Task: estimate the r2SCAN meta-GGA result for the potassium lithium fluoride KLi2F3 in I4/mmm, No. 139 (in the unit cell of RbLi2F3).
Answer: mean distance to the nearest neighbour 2.063 Å and mean distance from the K site to its 22 nearest neighbours 3.106 Å

Task: estimate the r2SCAN+rVV10 result for the (100) facet of Cr3Pd7 intermetallic in C2/m, No. 12 (film thickness 13.5 Å) (remark: not the ground state; doubtful: it includes the strain energy of another functional's geometry).
Answer: surface energy 2.00 J/m2

Task: estimate the PET-OMat-S (machine-learned potential) result for GeTa2C2Sn in I-4m2.
Answer: lowest optical phonon at the zone centre (negative if imaginary) -25.17 cm⁻¹

Q: What does r2SCAN meta-GGA give for the yttrium niobium rhodium antimonide YNbRh2Sb2 in Pmn2_1, No. 31 (remark: signs depend on the cell's orientation)?
A: The electrons' part of the Pockels coefficient (r23) is 0.13 pm/V, the electrons' part of the Pockels coefficient (r42) is 0.13 pm/V, the electrons' part of the Pockels coefficient (r33) is 0.70 pm/V, the electrons' part of the Pockels coefficient (r13) is -0.39 pm/V and the electrons' part of the Pockels coefficient (r51) is -0.38 pm/V.

Task: estimate the r2SCAN meta-GGA result for the hafnium niobium boride Hf2NbB2 in P4/mbm, No. 127.
Answer: electrons per atom (filled shells, Hf 5d) 2.9, band centre from the Fermi level (filled shells, Hf 5d) -2.05 eV, electrons per atom (filled shells, Nb 4d) 4.2, band centre from the Fermi level (filled shells, Nb 4d) -1.55 eV, electrons per atom (filled shells, B 2p) 2.6 and band centre from the Fermi level (filled shells, B 2p) -2.63 eV

Task: estimate the r2SCAN meta-GGA result for orthorhombic CsH2AsO4.
Answer: electron Frohlich coupling 3.56, electron polaron binding 168 meV, electron polaron mass 1.1 m_e, hole Frohlich coupling 14.5 and mean longitudinal polar phonon 45 meV

Q: What does HISS give for fluorite-type NiSi2?
A: The volume is 12.7 Å³/atom.
As measured, NiSi2 (Fm-3m) has a volume of 13.17 Å³/atom (diffraction).

Task: estimate the r2SCAN meta-GGA result for NbZn3 on top of InAlAs2(110).
Answer: interface energy 0.87 J/m²